Computed values

Q: What does r²SCAN give for the Sc₂RuAu(111) surface in Fm3̄m?
A: The electron work function is 3.57 eV.

Task: estimate the r²SCAN+rVV10 result for beta-vanadium(V) oxide.
Answer: volume 11.1 Å3/atom
In experiments on V2O5 (Pmmn), the volume is 12.65 Å³/atom (diffraction).

Q: What does r²SCAN+rVV10 give for K3TaTeSe3 in R3m?
A: The C11 is 24.8 GPa, the C12 is 13.5 GPa, the C13 is 15.5 GPa, the C33 is 28.1 GPa, the C44 is 14.8 GPa and the C14 is -2.4 GPa.

Q: What does PBEsol+D3(BJ) give for CaMgC3 in Pmn21?
A: The hole eff. mass (directional harmonic avg.) is 1.216 m₀.

Task: estimate the r²SCAN result for CsRb2HgH5 in I4/mcm.
Answer: conduction-band density-of-states effective mass 1.5 m₀, effective density of states at the conduction band edge at 300 K 4.6e+19 cm^-3, energy offset of the second conduction band from the first 0.00 eV, mh* 1.1 m₀, density-of-states mass md* for holes 1.1 m₀ and Nv at 300 K 3.1e+19 cm^-3

Q: What does r²SCAN give for BaIr2Al3 in Cmcm?
A: The bare conduction-electron plasma energy Ep is 3.26 eV, the minimum unscreened plasma energy over polarizations is 2.87 eV, the lowest plasmon energy is 13.47 eV, the plasmonic quality factor −ε1/ε2 at 633 nm is 0.40, the solar-weighted absorptance of an optically thick sample is 44 % and the light transmittance τv of a 10 nm layer is 39 %.

Task: estimate the r²SCAN+rVV10 result for a-Ge–Sb–Te–Se (30 at.% Ge, 8 at.% Sb, 27 at.% Te and 35 at.% Se) (remark: a learned potential made the glass; this method failed its lab check; its conductivities tend to be low).
Answer: thermal conductivity at 100 K from Allen-Feldman theory 0.127 W/m-K, thermal conductivity at 150 K from Allen-Feldman theory 0.133 W/m-K, thermal conductivity at 200 K from Allen-Feldman theory 0.136 W/m-K, thermal conductivity at 250 K from Allen-Feldman theory 0.137 W/m-K, thermal conductivity at 400 K from Allen-Feldman theory 0.138 W/m-K and thermal conductivity at 500 K from Allen-Feldman theory 0.139 W/m-K

Task: estimate the PBEsol result for SrSiS3 in Pm-3m.
Answer: formation energy from the elements -0.98 eV per atom